First-principles data

Compound & Space group & System & Theory & Remark & Calculated minimum direct band gap [eV] & observed \\
\hline
zincblende GaP & No. 216 & - & GW (G₀W₀@PBE) & - & 2.778 & smallest direct gap = 2.78 eV (298 K, at zone centre) \\
wurtzite BeTe & - & - & r²SCAN & - & 3.206 & BeTe (zinc blende, F-43m): smallest direct gap = 4.1 eV (300 K, optical reflection) \\
InAlSb2 & Cm & - & HSE06@PBE & - & 1.126 & - \\
RbO$_{3}$Br & No. 160 & +1% biaxial strain parallel to (0001) & HSE06@PBE & - & 5.318 & - \\
NaHF$_{2}$ & No. 166 & - & r²SCAN+D3(BJ) & - & 7.963 & - \\
ordered Sn$_{0.25}$Si$_{0.75}$ & No. 115 & ε$_{biax}$ = +1.5% in the (001) plane, all other strains zero & r²SCAN & - & 0.703 & - \\
Cd₃SSeTe & P3m1, no. 156 & +3% biaxial strain in (0001), no Poisson relaxation & SCAN & doubtful: the cell may not be fully relaxed & 0.361 & - \\
WMoTe4 & P-6m2 & +3% biaxial strain in the (0001) plane & rev-vdW-DF2 & - & 0.686 & - \\
GaBN2 & R3m & - & HSE06@PBE & - & 4.772 & - \\
KLuS$_{2}$ & No. 166 & (11$\bar{2}$0) surface plane, film thickness 8.0 Å & HSE06@PBE & - & 3.655 & - \\
CaAlSiH & P3m1 & -1% biaxial strain in the (0001) plane & HSE06@PBE & - & 1.769 & - \\
ordered W$_{0.5}$Mo$_{0.5}$Se$_{2}$ & No. 6 & 2D sheet, 2-layer & HSE06@PBE & - & 1.855 & bulk W0.5Mo0.5Se2 (alloy, P63/mmc): smallest direct gap = 1.56 eV (optical absorption at room temperature) \\
cubic BAs & No. 216 & at a pressure of 6 GPa & GW (G₀W₀@PBE) & - & 4.164 & BAs (zinc blende, F-43m) at ambient pressure: smallest direct gap = 4.12 eV (300 K, spectroscopic ellipsometry) \\
ilmenite-type MgSnO$_{3}$ & No. 148 & - & PBE0@PBE & - & 5.513 & - \\
zincblende BP & - & - & GGA-PBEsol & - & 3.379 & BP (F-43m): smallest direct gap = 4.25 eV (film, photo- and electroreflectance) \\
HfSiC$_{2}$ & No. 160 & +0.5% biaxial strain parallel to (0001) & HSE06@PBE & - & 2.136 & - \\